SrNiCuSi (No. 186)
functional: r²SCAN
bulk modulus B0: 79 GPa

Ce(HCO2)3 (No. 160)
functional: r2SCAN+U
bulk modulus B0: 78 GPa

Nb4VGe3 (No. 140)
functional: r²SCAN
bulk modulus B0: 184 GPa

Mg2VF6 (P42/mnm)
functional: r2SCAN+U
bulk modulus B0: 105 GPa

SrPdCuAl (No. 160)
functional: r²SCAN
bulk modulus B0: 61 GPa

Sr3V2H2O5 (No. 71)
functional: r²SCAN
bulk modulus B0: 124 GPa

HfZr2O (C2/c)
functional: r²SCAN
bulk modulus B0: 145 GPa

CaY2IrO6 (No. 14)
functional: r²SCAN
bulk modulus B0: 148 GPa

Y2Zn3Ga2 (C2/m)
functional: r²SCAN
bulk modulus B0: 81 GPa

Ba2MgO3 (P-3m1)
functional: PBEsol+D3(BJ)
remark: doubtful: the cell is unstable against strain in DFT
bulk modulus B0: 95 GPa

Ba3FeO5 (No. 62)
functional: r2SCAN+U
bulk modulus B0: 66 GPa

AlSiAsSe (No. 156)
functional: r2SCAN+rVV10
bulk modulus B0: 33 GPa

SrBi2FeO6 (No. 146)
functional: r2SCAN+U
bulk modulus B0: 114 GPa

La8AsSe4S3 (No. 166)
functional: r2SCAN+rVV10
bulk modulus B0: 78 GPa

Co(AsF3)2(AsF6)2 (No. 14)
functional: r2SCAN+U+rVV10
bulk modulus B0: 21 GPa

CuAl2Cr3Se8 (No. 160)
functional: r²SCAN
bulk modulus B0: 79 GPa

Ni3S2 (No. 155)
functional: r²SCAN
bulk modulus B0: 139 GPa

V6Mo5Ge (No. 71)
functional: r²SCAN
bulk modulus B0: 226 GPa

Sc3AgAl2 (No. 123)
functional: r²SCAN
bulk modulus B0: 83 GPa

diamond cubic Si (Fd-3m), no spin
functional: r2SCAN+rVV10
bulk modulus B0: 98 GPa
experimental value: Si (Fd-3m): bulk modulus = 99 GPa (experimental reference value)

FeO(O2)(SO4) (No. 2)
functional: r2SCAN+rVV10
bulk modulus B0: 19 GPa

MoOS (R3m)
functional: r2SCAN+rVV10
bulk modulus B0: 83 GPa

LaBi (P4/mmm)
functional: N12
bulk modulus B0: 52 GPa
experimental value: LaBi (rock salt (B1), Fm-3m): bulk modulus = 52 GPa (powder, high-pressure synchrotron XRD)

FeCo2Pd3 (No. 65)
functional: r²SCAN
bulk modulus B0: 180 GPa